DFT results

| crystal | symmetry | case | functional | remark | theoretical electronic band gap [eV] | experimental value |
|---|---|---|---|---|---|---|
| ordered Hf0.5Ti0.5Ni2 | F-43m | - | WC | - | 0.0 | - |
| KLa5C2Cl10 | P2_1/c | - | DFT-HSE06 | - | 2.9 | - |
| Rh7Sn3 | C2/m | +3% uniaxial strain along [010] | MS-PBEl | - | 0.0 | - |
| K4MgW3O12 | P-1 | - | DFT-HSE06 | - | 6.4 | - |
| Fe6Ta4O19 | P-31m | - | DFT-HSE06 | - | 3.6 | - |
| C11H13Br2N3Ni | P-1 | - | r²SCAN+rVV10 | - | 2.0 | - |
| RbIn2PuI6 | R3 | - | DFT-HSE06 | - | 1.9 | - |
| NbTcO4 | I4_1md | - | DFT-HSE06 | - | 1.9 | - |
| HfNbPd | - | (100) film, about 8 Å thick (on the ordered crystal's own axes), with Pt for the outermost Pd | DFT-r2SCAN | - | 0.0 | - |
| Fr2PdBr6 | Fm-3m | - | DFT-HSE06 | - | 1.6 | - |
| Mg8In7WF40 | C2 | - | DFT-HSE06 | - | 1.8 | - |
| Cd5ZnO6 | C2/m | - | DD-r²SCANH with spin-orbit coupling | - | 1.5 | Cd5ZnO6 (alloy, Fm-3m): optical gap 2.88 eV (film, optical absorption) |
| ScAuGe | F-43m | on the lattice of ScAuSn | DFT-HSE06 | - | 0.4 | - |
| TlCdVCl6 | C2/c | - | r²SCAN+U+rVV10 | - | 1.4 | - |
| Ga2Al2P3Sb | R3m | on the lattice of Ga2Al2P3As | DFT-HSE06 | - | 0.6 | - |
| Ga2S3 | Imm2 | +0.5% biaxial strain in the (001) plane | GW (G0W0@r²SCAN) | - | 3.1 | unstrained Ga2S3 (Cc): band gap 2.8 eV |
| ZnInGaS4 | I-4 | - | GW (G0W0@r²SCAN) | - | 3.5 | - |
| C5H9NO6S | P-1 | - | HSE06+D3 | - | 4.5 | - |
| TmMoO4Cl | C2/m | - | DFT-r2SCAN | 4f levels left out | 2.9 | - |
| MgHgTe2 | P3m1 | (11-20) surface, 4.6 Å film | TM | - | 2.3 | - |
| PbBi2Te2Se2 | P2/m | -3% uniaxial strain along [100] | N12-SX | - | 0.7 | - |
| ordered Ga0.2Al0.8P0.2As0.8 | R3m | +1.12% shear strain between [1-100] and [11-20] | DFT-PBEsol | - | 1.1 | - |
| UIr2Si2(100) | P4/nmm | 4.1 Å film | rVV10 | not the ground state | 0.0 | bulk UIr2Si2 (CaBe2Ge2 type, P4/nmm): band gap 0 eV (a metal, no gap) |
| Sn3Ge6Si5 | R3m | - | DFT-HSE06 | - | 0.3 | - |
| C14H14IN3O3S | P-1 | - | r²SCAN+rVV10 | - | 2.8 | - |
| PtTeI2 | P2_1/m | - | GW (G0W0@PBE) | - | 1.2 | - |
| ordered Hf0.5Zr0.5Se0.5S2.5 | Pm | - | DD-r²SCANH | - | 2.0 | - |
| Al | R-3m | at 5 GPa | DFT-r2SCAN | - | 0.0 | Al (Fm-3m) at ambient pressure: band gap 0 eV (a metal, no gap) |
| GdCd4O(BO3)3 | Cm | - | DFT-HSE06 | - | 3.7 | - |
| BSCl | P21/m | - | rVV10 | - | 2.2 | - |
| Pt3Ag2 | R-3m | - | DFT-PBEsol | - | 0.0 | - |
| RbTlI2 | R3m | - | DD-r²SCANH | - | 4.7 | - |